* B₃O₄F (No. 7): r2SCAN+rVV10 enthalpy of formation -2.60 eV/atom
* PbInAlSe₃ (No. 156): optB86b-vdW enthalpy of formation -0.55 eV/atom
* AgCuI2 (I4/mcm): PBEsol enthalpy of formation 0.09 eV/atom
* Ca3Ir(CN)3 (P63/m): r2SCAN enthalpy of formation -0.75 eV/atom
* KHgSb (No. 194): optB86b-vdW enthalpy of formation -0.37 eV/atom
* AgCl₅ (No. 160): PBE enthalpy of formation -0.17 eV/atom
* LuHS₂ (No. 36): rev-vdW-DF2 enthalpy of formation -1.34 eV/atom
* CaNiCu₂Zn₂ (No. 38): r2SCAN enthalpy of formation -0.22 eV/atom
* NaSrAu₂Sb₂ (No. 156), no spin: r2SCAN+rVV10 enthalpy of formation -0.66 eV/atom
* RbYMnTe₃ (No. 63): r2SCAN+rVV10 enthalpy of formation -1.31 eV/atom
* TiHg (No. 129): r2SCAN enthalpy of formation -0.04 eV/atom
* KSc₄Ru₂Te (No. 63): PBE enthalpy of formation -0.68 eV/atom
* MgMnN₂ (No. 227): PBE enthalpy of formation -0.56 eV/atom
* Ca₂MgAl₃ (No. 166): r2SCAN enthalpy of formation -0.28 eV/atom
* Ta3WB3 (Cmcm): PBE enthalpy of formation -0.69 eV/atom
* TlPd2S3 (P-3m1): r2SCAN enthalpy of formation -0.46 eV/atom
* CsThCl₅ (No. 62): r2SCAN+rVV10 enthalpy of formation -2.53 eV/atom
* La₆Si₄I₅ (No. 38): r2SCAN+rVV10 enthalpy of formation -1.25 eV/atom
* LiTaOF₄ (No. 5): r2SCAN+rVV10 enthalpy of formation -3.40 eV/atom
* wurtzite indium(III) antimonide, started as wurtzite: r2SCAN+rVV10 enthalpy of formation -0.19 eV/atom [measured: InSb (F-43m): formation enthalpy = -30.5 kJ/mol, or -0.158 eV/atom]
* cupric chloride (No. 123): MACE-MPA-0 (machine-learned potential) (remark: doubtful: it includes the strain energy of another functional's geometry) enthalpy of formation -0.45 eV/atom [measured: CuCl2 (C2/m): formation enthalpy = -220.1 kJ/mol, or -0.7604 eV/atom (298 K)]
* Sc4N3S (C2/m): r2SCAN enthalpy of formation -2.08 eV/atom
* Sc₃PbS₄ (No. 221): PBEsol enthalpy of formation -1.42 eV/atom
* Na₃Cr₃Ti₂O₁₀ (No. 8): r2SCAN+U enthalpy of formation -2.61 eV/atom
* chalcopyrite magnesium silicon arsenide: PBE enthalpy of formation -0.32 eV/atom
* trilithium vanadate (No. 215): r2SCAN+U enthalpy of formation -2.48 eV/atom
* Ca₃IrPt₂Sn₃ (No. 189): r2SCAN enthalpy of formation -0.88 eV/atom
* KHg₂In₂ (No. 139): r2SCAN enthalpy of formation -0.21 eV/atom
* AgTl₂Bi₂ (No. 38): r2SCAN enthalpy of formation 0.09 eV/atom
* Na₁₆O₇ (No. 225): r2SCAN enthalpy of formation -1.19 eV/atom
* CaRu2Si2 (I4/mmm): r2SCAN enthalpy of formation -0.79 eV/atom
* GdGeSbO₆ (No. 149): r2SCAN enthalpy of formation -2.33 eV/atom